According to r2SCAN, tetragonal Sc3Ru4Si (space group P4/mmm) has a G of 65.5 GPa, an elastic modulus (E) of 174 GPa, a Poisson's ratio of 0.33, a density of 7.73 g/cc, an incompressibility K of 173 GPa and a Ranganathan–Ostoja-Starzewski anisotropy index of 1.0.
At the r²SCAN+rVV10 level, ReCl3 (space group R-3m) shows a mean atomic volume of 25.5 A^3/atom. Experiment gives ReCl3 (R-3m) a volume of 26.13 Å³/atom (diffraction).
According to r2SCAN, melt-quenched amorphous Si18Al14.9Sc6.3O46.8N14 (remark: a learned potential made the glass) has a computed band gap including tail states of 3.308 eV.
At the r2SCAN level, RuRh3 (space group P63/mmc) shows a room-temperature resistivity of 13.7 uOhm cm.
At the r2SCAN level, In2GaN3 (space group P-3m1) (at 15 GPa) shows a unit-cell parameter a of 3.127 Å, a cell parameter along the c axis of 7.694 Å, a density of 8.703 g/cc, a mean nearest-neighbour distance of 2.191 Å, a smallest first-neighbour distance of indium of 2.250 Å and a longest In–neighbour distance in the first coordination sphere of 2.265 Å.
According to HSE06, rhombohedral In5Bi (space group R32) has a DOS within ~0.2 eV of E_F of 0.404 states/eV per atom.
According to r2SCAN, cubic Au2S (space group Pn-3m) has an electronic contribution to the dielectric constant of 6.76, an ε_ionic of 0.13, a real part of the refractive index of 2.60, a birefringence Δn of 0.000, a below-gap reflectance of 0.198 and an electronic contribution to the polarizability of 11.6 Å³ per formula unit.
According to HSE06, trigonal LaCrUO6 (space group P-31c) has a largest sphere-integrated Cr moment magnitude of 2.44 μ_B.
At the HSE06 + spin-orbit coupling level, electrons in the conduction band of monoclinic Zr2O(AsO4)2 (space group C2/m) shows an absolute Seebeck coefficient S(T = 600 K) at doping level N = 1e+18 cm⁻³ of -814 uV/K, an absolute Seebeck coefficient S(T = 600 K) at doping level N = 1e+19 cm⁻³ of -616 uV/K, an absolute Seebeck coefficient S(T = 600 K) at doping level N = 1e+20 cm⁻³ of -418 uV/K and an absolute Seebeck coefficient S(T = 600 K) at doping level N = 1e+21 cm⁻³ of -223 uV/K.
At the Stillinger-Weber (force field) level, trigonal Cd2Zn4S5Se (space group P3m1) shows a wavenumber of the lowest-lying optical phonon at the Brillouin zone centre (negative if imaginary) of 41.69 cm⁻¹.
At the r2SCAN level, ZnScGaO4 (space group Imma) shows an E_hull of 54 meV/atom, a cohesive energy (E_coh) of 5.38 eV/atom and a density of 5.22 g/cc.
According to r2SCAN, DyOF (space group R-3m) has a wavenumber ν̃ of the most intense IR line of 221 cm⁻¹, an infrared intensity I_IR of the strongest IR-active phonon of 549 km/mol, a sum of infrared (IR) band intensities of 1521 km/mol and a highest polar longitudinal optical phonon frequency of 584 cm⁻¹.
According to PBEsol, orthorhombic TiTaB3(001) (space group Cmcm) (6.1 Å slab) has a DOS within ~0.2 eV of E_F of 0.420 states/eV per atom.
According to r²SCAN with HSE06 band edges, K(i) in orthorhombic K2TiO3 (space group Cmcm) (remark: further charges may be stable) has an ε(+/0) − E_v of 4.25 eV and an E_c − ε(+/0) of 0.95 eV.
At the r²SCAN+U level, monoclinic Co2(AsO4)Cl (space group P21/m) shows a mean on-site force constant Φ_ii of Co of 160 N/m, a mean on-site force constant Φ_ii of As of 760 N/m, a mean on-site force constant Φ_ii of O of 262 N/m and a mean on-site force constant Φ_ii of Cl of 87 N/m.
At the r²SCAN+U level, monoclinic EuVSi2O7 (space group C2) shows a net magnetization of 0.73 μB/atom.